YAlO3 [R-3c] by PET-MAD, harmonic (on a structure that the potential relaxed and DFT didn't) -> MLIP-predicted lowest ω_opt(Γ) (< 0 if imaginary) 49 cm^-1, ML-potential frequency of the top Gamma-point phonon excluding the LO shift 775 cm^-1, lowest phonon frequency at cell-doubling wavevectors from a machine-learning potential (negative if imaginary) 46 cm^-1, most negative phonon frequency (MLIP, 0 if no imaginary modes) 0 cm^-1, highest phonon frequency from a machine-learned interatomic potential 822 cm^-1, average vibrational frequency calculated with a machine-learned force field 396 cm^-1
bismuth chromite (BiCrO3) [Pnma] by r²SCAN+U -> crystallographic density Dx 8.35 g/cc, energy above the convex hull of competing phases 57 meV atom⁻¹ [lab value: BiCrO3 (perovskite, C2/c): density = 8.715 g/cm³ (from unit-cell volume)]
ScNbRh2 [Fm-3m] by GGA-PBE -> magnetization M 0.00 μB/atom
NaZrCl4 [P2/m] by the Bethe-Salpeter equation (on r²SCAN's bands) -> Bethe-Salpeter binding energy Eb of the first singlet exciton 1.741 eV, energy of the lowest singlet exciton relative to the lowest triplet 463.0 meV
Sc2BaO4 [P21/m] by GGA-PBE -> magnetization M 0.00 μB/atom
sodium metabismuthate (NaBiO3) [R3c] by r²SCAN -> crystallographic density Dx 7.06 g/cc, energy above the convex hull of competing phases 44 meV atom⁻¹, atomization energy per atom 3.61 eV per atom [lab value: NaBiO3 (R-3): density = 6.5 g/cm³ (given as relative density)]
c-boron nitride, under 6 GPa by GGA-PBEsol -> a 3.589 angstrom, crystallographic density Dx 3.565 g/cc, nearest-neighbor distance averaged over all atoms 1.554 angstrom, min. B–1NN distance 1.554 angstrom, distance from B to its farthest first-shell neighbor 1.554 angstrom, (V − V0)/V0 -1.502 % [lab value: BN (zincblende, F-43m) at ambient pressure: a = 3.611 Å, density = 3.49 g/cm³ (ceramic, sintered compact)]
indium(II) telluride (InTe) [Fm-3m] by r²SCAN+rVV10 -> lowest of the three principal plasma energies 6.80 eV, α_sol (flat surface) 38 %, −Re(ε)/Im(ε) at a wavelength of 532 nm 0.00, spectral reflectance at 532 nm 50 %, light transmittance τv of a layer of thickness 10 nm under daylight illumination 29 %
ReWS3Se [P3m1] by PBE+D3(BJ) -> spin polarization near the Fermi level 19.72 %, largest atomic spin magnetic moment 0.313 μB
Ni2CuAl5 [R3m] by r²SCAN -> energy above the convex hull of competing phases 26 meV atom⁻¹
Li2SnF6 [P-31m] by HSE -> theoretical VBM–CBM gap 7.88 eV
Rb2InAlF6 [Fm-3m] by the Bethe-Salpeter equation (on r²SCAN's bands) -> Bethe-Salpeter binding energy Eb of the first singlet exciton 1.420 eV, first bright exciton energy above S1 0.000 meV, total oscillator strength of the lowest bright exciton 10.55 per nm³, oscillator strength f of the lowest-energy bright exciton, maximized over light polarization 10.6 per nm³, energy of the lowest singlet exciton relative to the lowest triplet 1732.1 meV
Nb3SbO10 [Cm] by GGA-PBE (remark: doubtful) -> directional harmonic mean hole mass ⟨1/mh*⟩⁻¹ 1.573 m_0
Ga3AsSe2 [P3m1] by r²SCAN+D4 -> crystallographic density Dx 5.09 g/cc, energy above the convex hull of competing phases 33 meV atom⁻¹
Sn2In2CuAg3 [Pm], ε_biax = +2.4% in the (100) plane by GGA-PBE -> cell volume per atom 21.8 A^3/atom
SrCu2Sn2 [C2/m] by r²SCAN -> cell volume per atom 22.3 A^3/atom
La2BiI [P63/mmc] by GGA-PBE -> crystallographic density Dx 6.95 g/cc, energy above the convex hull of competing phases 60 meV atom⁻¹, atomization energy per atom 4.13 eV per atom, density of states at the Fermi level 0.55 per eV per atom
Al5Sr4 [P-3m1] by r²SCAN -> magnetization M 0.00 μB/atom
β-cristobalite-type germanium(IV) oxide [I-42d] by GGA-PBE -> cell volume per atom 16.6 A^3/atom [lab value: GeO2 (P42/mnm): volume = 9.21 Å³/atom (diffraction)]
lithium orthogermanate (Li4GeO4) [P-421c] by r²SCAN -> cell volume per atom 9.2 A^3/atom [lab value: Li4GeO4 (Cmcm): volume = 9.60 Å³/atom (diffraction)]
hcp Re [P63/mmc] by PET-OMAD-S (machine-learned potential) -> cell volume per atom 14.6 A^3/atom [lab value: volume = 14.71 Å³/atom (diffraction)]
RbCsTeBr6 [F-43m] by PET-OMAD-S (machine-learned potential) -> K0 12 GPa
L12 ScPd3 [Pm-3m] by GGA-PBE -> density of states N(E) averaged over approximately EF ± 0.2 eV 0.667 states/eV per atom, Fermi-surface average of vF 3.654 10⁵ m/s
tetragonal tungsten silicide, neutral missing W atom, 27-atom supercell at +1% equibiaxial strain parallel to (001), W-rich growth conditions by GGA-PBE -> formation energy E_f 3.25 eV
titanium monoaluminide (TiAl) [P-3m1] by GGA-PBEsol -> lowest optical phonon frequency at Γ (imaginary shown as negative) 123.3 cm^-1
zinc hydroxide fluoride (Zn(OH)F) [P3m1], compare: structure by GGA-PBE -> volume per atom (PBE) 10.43 A^3/atom, formation energy (DFT-PBE) -1.596 eV per atom [lab value: Zn(OH)F (Pnma): volume = 9.38 Å³/atom (diffraction)]
ZrSrTeO6 [P312] by r²SCAN+rVV10 -> theoretical minimum direct band gap 3.48 eV
InSiTe3 [P-31m] by r²SCAN+rVV10 -> crystallographic density Dx 5.58 g/cc, energy above the convex hull of competing phases -53 meV atom⁻¹, atomization energy per atom 3.29 eV per atom
Mo2WB3 [Cmcm] by GGA-PBE -> cell volume per atom 10.4 A^3/atom
InSbTe [P3m1] by GGA-PBE -> magnetization M 0.00 μB/atom
zinc monoselenide (ZnSe), ε_biax = +1.6% in the (001) plane by GGA-PBE -> lowest optical phonon frequency at Γ (imaginary shown as negative) 204.1 cm^-1
tellurium(VI) oxide (TeO3) [P6322] by HSE -> theoretical minimum direct band gap 2.10 eV